NiSn2 (space group P-1) by r2SCAN -> states at Fermi level with spin-orbit coupling 0.48 per eV per atom
K₈At₅Br₃ (space group R-3m), Brᵢ center by r2SCAN+rVV10 with HSE06 band edges -> zero phonon line (electron capture at charge 0) 2.11 eV, relaxation energy (electron capture at charge 0) 1.79 eV
La2ZnS4 (space group Pnma), at 300 K by r2SCAN+rVV10 -> lattice thermal conductivity 2.2 W/(m K), isotopically pure lattice thermal conductivity 2.2 W/(m K), lattice thermal conductivity in 100 nm grains 1.4 W/(m K), lattice thermal diffusivity 1.5 mm²/s, isochoric heat capacity 1.42 MJ/(m³ K), heat capacity weighted anharmonic linewidth percent of frequency 2.3
ZnInGeAs₃ (space group Cm), Ce_In center, in the growth limit that most favours this defect by r2SCAN+rVV10 with HSE06 band edges -> formation energy with Fermi level at valence band top (charge +1) 2.52 eV, formation energy with Fermi level at valence band top (charge 0) 2.46 eV, formation energy with Fermi level at valence band top (charge -1) 3.60 eV
MnNi₄ (space group I4/m) by r2SCAN -> log moment slope with log volume 0.57, hydrostatic bulk modulus 188 GPa
Y₃Ni₂Ge₂ (space group Immm) by r2SCAN -> interband ε2 (3 eV) 9.2, interband ε2 (5 eV) 7.9
DyFe₄Al₈ (space group I4/mmm) by r2SCAN -> formation energy -0.38 eV per atom
WRu₄Al₃ (space group I4/mmm), -2.25% strain along [100], no Poisson relaxation by r2SCAN+D3(BJ) -> density of states within about 0.2 eV of the Fermi level 0.279 states/eV per atom, uniaxial stress, positive in tension -10.91 GPa
RuO₂(100)–Pt(001) interface by r2SCAN+rVV10 -> work of separation 2.03 J/m², work of adhesion (at most twice the metal's surface energy) 2.03 J/m², contact angle 101 degrees, spacing 1.42 Å
MgAg₈In₂ (space group C2/m) by r2SCAN -> field gradient Vzz (Mg) 0.15 ×10²¹ V/m², field gradient's asymmetry (Mg) 0.96, quadrupole coupling size (Mg) 0.746 MHz, highest NQR line (Mg) 0.199 MHz, field gradient Vzz (In) -2.89 ×10²¹ V/m², field gradient's asymmetry (In) 0.16
ThRh₂B₂C (space group I4/mmm) by r2SCAN -> permittivity at 633 nm (ε1) 7.1, permittivity at 633 nm (ε2) 22
Sc₃Au₄ (space group I4/mmm) by PBEsol -> volume 18.8 Å³ per atom
Zr₄In₂CN (space group P-3m1) by r2SCAN -> plasma frequency 3.35 eV, rms Fermi velocity 4.76 ×10⁵ m/s, resistivity times mean free path 22.6 ×10⁻¹⁶ Ω m², lowest plasma frequency 2.30 eV, highest plasma frequency 3.77 eV, resistivity times mean free path along best axis 17.8 ×10⁻¹⁶ Ω m²
wolframite-type InVO4 (space group P2/c), +1.5% biaxial strain in the (100) plane by r2SCAN -> energy relative to the unstrained cell 3.884 meV/atom, mean in-plane stress, positive in tension 3.742 GPa
Be₃Al₂Si₆O₁₈ (space group P6/mcc) by r2SCAN -> electron Frohlich coupling 1.89, electron polaron binding 207 meV, electron polaron mass 0.77 m_e, hole Frohlich coupling 4.78, hole polaron binding 551 meV, mean longitudinal polar phonon 107 meV
ZrW2O8 (space group P-1) by r2SCAN+rVV10 -> volume 12.7 Å³ per atom; vs experiment: ZrW2O8 (P213): volume = 17.44 Å³/atom (diffraction)